{"formula": "FMnO3Ta", "sg": "Pmn21, #31", "xc": "r²SCAN+U", "mean atomic volume [Å^3/atom]": 12.2}
{"formula": "MoSSe", "sg": "Pnma, #62", "case": "free-standing 2D crystal, layer count 3", "xc": "r²SCAN+D3(BJ)", "cleavage energy [J m-2]": 0.45}
{"formula": "NbP", "sg": "P-6m2, #187", "xc": "DFT-PBEsol", "remark": "without LO-TO splitting", "maximum zone-center phonon frequency (no LO-TO splitting) [1/cm]": 369, "lab value": "NbP (I41md): highest zone-centre phonon = 391 cm⁻¹ (single crystal, Raman at room temperature)"}
{"formula": "HfN8Zr5", "sg": "R-3m, #166", "xc": "DFT-PBEsol", "orientationally averaged effective hole mass (harmonic average) [m0]": 0.619, "mixing energy relative to Hf3N4 and Zr3N4 in the Fd-3m structure [meV atom⁻¹]": -2.951}
{"formula": "Al2InP3", "sg": "I-4m2, #119", "case": "in the unit cell of GaAl2P3", "xc": "HSE06@PBE", "calculated band gap Eg [eV]": 2.15}
{"formula": "K2O2Zn", "sg": "Ibam, #72", "xc": "DFT-r2SCAN", "G-modulus [GPa]": 15, "tensile modulus [GPa]": 40}
{"formula": "bcc Rb", "case": "biaxial ε∥ = +1.6%, (001) plane", "xc": "DFT-PBEsol", "remark": "doubtful: the k-mesh, or the interpolation on it, may be too coarse", "calculated density [g cm⁻³]": 1.645, "⟨dNN⟩ [Å]": 4.824, "minimum first-shell coordination distance d_min of Rb [Å]": 4.824, "distance from Rb to its farthest first-shell neighbor [Å]": 4.824, "lattice strain perpendicular to the (001) planes [%]": -3.419, "lab value": "unstrained Rb (bc cubic, Im-3m): density = 1.53 g/cm³ (293 K)"}
{"formula": "Cd2SSe", "sg": "P-4m2, #115", "xc": "DFT-r2SCAN", "calculated band gap Eg [eV]": 1.21}
{"formula": "CsRb2I3", "sg": "P-3m1", "xc": "PET-OMAD-S (machine-learned potential)", "bulk modulus K [GPa]": 12}
{"formula": "KYSe2", "sg": "R-3m", "case": "on the lattice of KYS2", "xc": "DFT-r2SCAN", "orientationally averaged effective hole mass (harmonic average) [m0]": 0.434}
{"formula": "RbAs2F7", "sg": "C2", "xc": "DFT-HSE06", "calculated band gap Eg [eV]": 6.37}
{"formula": "Ca2O6SrW", "sg": "P21, #4", "xc": "DFT-r2SCAN", "ΔHf [eV/atom]": -3.05}
{"formula": "NaPt3SbTe5", "sg": "Cm", "xc": "DFT-r2SCAN", "ΔHf [eV/atom]": -0.48}
{"formula": "AuLa", "sg": "Cmcm, #63", "xc": "PET-OMat-S (machine-learned potential)", "ΔHf [eV/atom]": -0.85}
{"formula": "CoGeMnZn", "sg": "F-43m, #216", "xc": "DFT-r2SCAN", "calculated density [g cm⁻³]": 8.27, "formation energy with respect to competing phases [meV atom⁻¹]": 251, "cohesive energy per atom [eV/atom]": 3.26, "D(EF) [per eV per atom]": 0.32}
{"formula": "CsYTe2", "sg": "R-3m", "xc": "r²SCAN+rVV10, averaged at 300 K", "avg. mh* [m0]": 0.62}
{"formula": "beta-brass (CuZn)", "case": "biaxial ε∥ = +1%, (111) plane", "xc": "DFT-PBEsol", "unit-cell edge length a [Å]": 2.922, "calculated density [g cm⁻³]": 8.583, "⟨dNN⟩ [Å]": 2.503, "minimum first-shell coordination distance d_min of Cu [Å]": 2.503, "distance from Cu to its farthest first-shell neighbor [Å]": 2.539, "lattice strain perpendicular to the (111) planes [%]": -0.613, "lab value": "unstrained CuZn (CsCl type (B2), Pm-3m): a = 2.956 Å; unstrained CuZn (zhanghengite, Pm-3m): density = 8.32 g/cm³ (calculated from X-ray cell)"}
{"formula": "Ge2Hg3MgSe8", "sg": "C2, #5", "xc": "DFT-PBE", "calculated density [g cm⁻³]": 5.960, "⟨dNN⟩ [Å]": 2.492, "unit-cell edge length a [Å]": 8.228, "unit-cell parameter b [Å]": 11.54, "cell length c [Å]": 8.232, "conventional unit cell angle β [deg]": 90.00}
{"formula": "C4Si3Ta", "sg": "P3m1, #156", "xc": "GFN1-xTB (tight binding)", "bulk modulus K [GPa]": 180}
{"formula": "Ge2OsTh2", "sg": "C2/m, #12", "xc": "PBEsol, Reuss's bound at 300 K", "Reuss-averaged bulk modulus at 300 K (PBEsol) [GPa]": 100}
{"formula": "perovskite CdCsF3", "case": "biaxial ε∥ = +1%, (001) plane", "xc": "DFT-r2SCAN", "strain energy [meV atom⁻¹]": 1.089, "mean in-plane stress σ∥ (positive = tensile) [GPa]": 1.278}
{"formula": "F7O4Y5", "sg": "Aem2, #39", "xc": "r²SCAN0", "calculated direct band gap [eV]": 7.65, "calculated density [g cm⁻³]": 5.15, "formation energy with respect to competing phases [meV atom⁻¹]": 25}
{"formula": "sphalerite-type CdTe", "case": "biaxial ε∥ = +1%, (001) plane", "xc": "DFT-PBEsol", "electron effective mass [m0]": 0.05, "lab value": "unstrained CdTe (F-43m): electron mass = 0.096 m_e"}
{"formula": "zinc-blende BP", "sg": "F-43m", "case": "(110) surface, 6.4 Å film", "xc": "DFT-PBE", "⟨dNN⟩ [Å]": 1.916, "height difference between the highest and lowest nuclei in the film [Å]": 5.098, "shortest interatomic distance d_min [Å]": 1.893}
{"formula": "LaO2Tl", "sg": "R-3m, #166", "xc": "r²SCAN+rVV10", "mean atomic volume [Å^3/atom]": 19.3}
{"formula": "Rb2NaYBr6", "sg": "Fm-3m", "xc": "r²SCAN+rVV10", "ΔHf [eV/atom]": -2.03}
{"formula": "Ag9Au7S8", "sg": "R-3m, #166", "xc": "DFT-r2SCAN", "mean atomic volume [Å^3/atom]": 20.6}
{"formula": "SiSn", "sg": "R3m, #160", "xc": "AM05+SOC", "N(E) within ~0.4 eV of EF [states/eV per atom]": 0.193}
{"formula": "AlGaPt", "sg": "P4/nmm, #129", "xc": "DFT-r2SCAN", "mean atomic volume [Å^3/atom]": 17.2}
{"formula": "TlPrHg2Te4", "sg": "P3m1", "xc": "r²SCAN+rVV10", "remark": "4f levels left out", "calculated direct band gap [eV]": 0.62}
{"formula": "TlBiO2", "sg": "Pmm2", "xc": "HSE06 with spin-orbit coupling", "HSE06+SOC band gap [eV]": 1.57, "VBM spin splitting (HSE06) [meV]": 21, "HSE06 spin splitting at the conduction band minimum [meV]": 167, "αR (CBM, HSE06) [eV Å]": 1.14, "fraction of the CBM spin texture along a single axis (HSE06) [%]": 50, "overall proportion of CBM spin polarization along one axis from HSE06 [%]": 50}
{"formula": "B2 ClTl", "xc": "HSEsol", "total magnetic moment per atom [μ_B/atom]": 0.00}